DFT results

CaCePa$_2$O$_8$ in I$\bar{4}$m2 | r²SCAN | shortest Pa–O distance: 2.29 angstrom | shortest Ce–O distance: 2.35 angstrom | shortest Ca–O distance: 2.41 angstrom
Li2RhGa in F-43m | r²SCAN | modulus of rigidity (G): 38 GPa | Young's modulus: 100 GPa
ordered Ge$_{0.75}$Si$_{0.25}$S$_2$ in P$\bar{4}$, (112) face | r2SCAN+rVV10 | E$_{surf}$: 0.7 J/m^2
bismuth selenobromide in P2$_1$/m | PBE0 | absorption edge at α = 10 μm⁻¹: 3.752 eV | power reflection coefficient at 589 nm: 22.85 % | 589 nm refractive index: 2.832 | imaginary part of the refractive index at 589 nm: 0.000 | 193 nm refractive index: 1.510 | imaginary part of the refractive index at 193 nm: 2.848
MgPdAs in P4/nmm | r²SCAN | modulus of rigidity (G): 29.8 GPa | Young's modulus: 80.5 GPa | Poisson's ratio (μ): 0.35 | theoretical density: 6.44 g cm⁻³ | bulk modulus: 87.5 GPa | Ranganathan–Ostoja-Starzewski anisotropy index: 0.12
CuIn$_2$PS$_2$ in I$\bar{4}$m2, (001) face, top layer a half layer of Cu, then S, from the bulk band edges | HSE | E$_{vac}$ − E$_{VBM}$: 5.7 eV
Ti3Zn2Ga2 in Cmmm | r²SCAN | zinc electric field gradient (V$_{zz}$): 3.97 ×10²¹ V/m² | quadrupole asymmetry parameter for zinc: 0.77 | absolute value of eQV_zz/h at the zinc nucleus: 11.7 MHz | maximum zinc nuclear quadrupole resonance (NQR) frequency: 3.22 MHz | gallium electric field gradient (V$_{zz}$): -7.62 ×10²¹ V/m² | quadrupole asymmetry parameter for gallium: 0.35
CaInF5 in C2/c, electrons | HSE06 with spin–orbit coupling | thermopower S with 1e+18 carriers/cm³ at 300 K: -435 μV K⁻¹ | thermopower S with 1e+19 carriers/cm³ at 300 K: -242 μV K⁻¹ | thermopower S with 1e+20 carriers/cm³ at 300 K: -85 μV K⁻¹
MgWO4 in I41/amd | r2SCAN shifted to the HSE06 gap | ordinary refractive index at 589 nm: 1.93 | n$_c$(589 nm): 1.99 [observed: MgWO4 (P2/c): refractive index = 2.2027 (at 633 nm, greatest principal value, prism coupler), refractive index = 2.016 (at 1064 nm, middle principal value, prisms)]
TiRhIrZn in F-43m, (111) surface, ending in Rh over Zn | r²SCAN | workfunction: 4.5 eV
Rb(O$_2$)$_3$ in C2/c, (20$\bar{1}$) face | r²SCAN (remark: perhaps lowered by a distortion) | E$_{surf}$: 0.2 J/m^2
amorphous Al61Mg23Sr16 oxynitride with 47% N | r2SCAN+rVV10 (remark: a learned potential made the glass; this method failed its lab check; its conductivities tend to be low) | AF thermal conductivity at 300 K: 1.08 W/(m K) | thermal diffusivity at 300 K: 0.479 mm²/s
Tl$_2$Ni(SO$_4$)$_2$·6H$_2$O in P2$_1$/c | r2SCAN+U | mean Tl on-site force constant: 29 N/m | mean Ni on-site force constant: 230 N/m | mean H on-site force constant: 259 N/m | mean S on-site force constant: 1189 N/m | mean O on-site force constant: 437 N/m
NiAgCu$_4$ in P$\bar{3}$m1, (10$\bar{1}$0) face, d$_{slab}$ = 9.0 Å | MACE-MPA-0 (machine-learned potential) | E$_{surf}$: 1.2 J/m^2
brownmillerite dicalcium aluminate | r²SCAN | s$_{11}$(0 K): 6.99 1/TPa | s$_{22}$(0 K): 5.23 1/TPa | s$_{33}$(0 K): 4.29 1/TPa | s$_{12}$(0 K): -3.07 1/TPa | s$_{13}$(0 K): -1.94 1/TPa | s$_{23}$(0 K): 0.09 1/TPa
cobalt monosilicide in C2/m | PET-OMAD-S (machine-learned potential) | V/N: 12 Å³/atom
hafnium disulphide in Fd$\bar{3}$m | GGA-PBEsol | harmonic mean of the directional hole effective masses: 0.387 m_0 | G$_H$: 31.06 GPa | Young's modulus (Voigt–Reuss–Hill average): 75.87 GPa | c$_{11}$: 74.75 GPa | c$_{12}$: 30.73 GPa | c$_{44}$: 39.12 GPa
C$_8$H$_8$N$_2$O$_3$ in P$\bar{1}$ | r2SCAN+rVV10 | ΔH$_f$: -0.4 eV atom⁻¹
BaSrCu$_6$Si$_2$ in P2$_1$/m, periodic 2/2 multilayer | r²SCAN | V/N: 18 Å³/atom
Sr3MnNb2O9 in P-3m1 | r2SCAN+U shifted to the HSE06 gap | calculated blueshift of the absorption onset from the bandgap: 0.54 eV | lowest photon energy with direct absorption coefficient α$_{dir}$ ≥ 10 μm⁻¹: 4.47 eV | linear absorption coefficient (direct transitions, 589 nm): 0.00 per μm | ideal solar cell efficiency for a 0.5 μm thick absorber with direct absorption only: 4.5 %
La$_3$CBi in Cmmm | r2SCAN+rVV10 | barycentre of the filled part of the Bi 6s band referenced to the Fermi energy: -10.97 eV | bismuth 6p occupation number per atom: 3.6 | barycentre of the filled part of the Bi 6p band referenced to the Fermi energy: -2.59 eV
Ba$_2$CN$_2$Br$_2$ in C2/m, $\mathrm{V_{Ba}}^{×}$, periodic cell with 28 atoms | r²SCAN | cell spin magnetic moment: 2 μB | maximum site-projected spin moment: 0.246 μB
Ni$_2$Cu$_3$ in P$\bar{3}$m1 | GGA-PBEsol | D(E) averaged from about 0.2 eV below to about 0.2 eV above E$_F$: 1.221 states/eV per atom | direction-averaged Drude plasma frequency: 3.416 eV | ab-plane unscreened plasma frequency: 2.688 eV | Drude ħω_p (c-axis component): 4.534 eV | directionally averaged resistivity–mean free path product: 12.39 10⁻¹⁶ Ω m² | ρλ figure of merit for basal-plane transport: 13.63 10⁻¹⁶ Ω m²
β-gallium(III) oxide, interstitial Co ($\mathrm{Co_{i}}$) diffusion, singly positive, unpaired electrons: 2 | CCSD(T) embedded in RPA+ (remark: The program warned of embedding_open_shell_cut; this method missed its lab check) | diffusion barrier along [0 1 0]: 0.09 eV